Calculated properties

formula & space group & system & theory & result & lab value \\
\hline
Mg₆HfS₈ & Fm3̄m & - & DFT-HSE06 & calculated direct gap E_g^dir 3.40 eV; mass density 3.41 g/cc; E_compound − E_competing phases 11 meV per atom & - \\
PrRu₂Si₂ & I4/mmm & - & DFT-r2SCAN & plasma frequency ω_p 4.69 eV; rms electron group velocity at E_F 6.04 ×10⁵ m/s; ρ·λ 14.4 ×10⁻¹⁶ Ω m²; lowest free-carrier plasma energy 3.92 eV; ħω_p (max) 5.94 eV; resistivity–mean free path product along the best axis 9.74 ×10⁻¹⁶ Ω m² & - \\
YScGe2O7 & C2 & - & DFT-r2SCAN & elastic constant C11 264 GPa; elastic constant C12 98.4 GPa; elastic constant C13 113 GPa; elastic constant C22 175 GPa; elastic constant C23 108 GPa; elastic constant C33 205 GPa & - \\
quartz (SiO₂) & P3₂21 & nearest-neighbor Hᵢ–S_O pair & DFT-HSE06 & association energy (S_O⁰ + Hᵢ¹⁺ ⇌ (S_O–Hᵢ)¹⁺, positive = bound) 0.37 eV; association energy (S_O⁰ + Hᵢ¹⁻ ⇌ (S_O–Hᵢ)¹⁻, positive = bound) 0.57 eV & - \\
Mo₃Cr₂MnB₄ & Amm2 & - & DFT-r2SCAN & G-modulus 197 GPa; modulus of elasticity 475 GPa & - \\
Nb₅N₄ & I4/m & - & DFT-r2SCAN & magnetization M 0.0 Bohr magnetons per atom & - \\
Mg₃Rh₂PtIn₃ & P6̄2m & - & DFT-r2SCAN & optical reflectivity R at 450 nm 45 %; optical reflectivity R at 550 nm 49 %; optical reflectivity R at 633 nm 51 %; optical reflectivity R at 650 nm 53 % & - \\
TiPtAg & P2/m & - & DFT-PBEsol & Ti–neighbour distance averaged over the 12 closest atoms 2.833 angstrom & - \\
Ca₄SiN₄ & P1̄ & - & DFT-r2SCAN & atomic volume 14 Å³/atom & Ca4SiN4 (P21/c): volume 15.05 Å³/atom (293 K, diffraction) \\
C₂₃H₁₃NO₂ & P2₁/m & - & r2SCAN+rVV10 & calculated bandgap 1.7 eV & - \\
Ca₂CoPoO₆ & P2₁/c & - & r2SCAN+U & mean local plus induced spin moment per Co atom 3 μB & - \\
ReSi & P2₁3 & - & DFT-HSE06 & lowest Γ-point phonon frequency excluding acoustic modes (imaginary reported as negative) 132.2 1/cm & - \\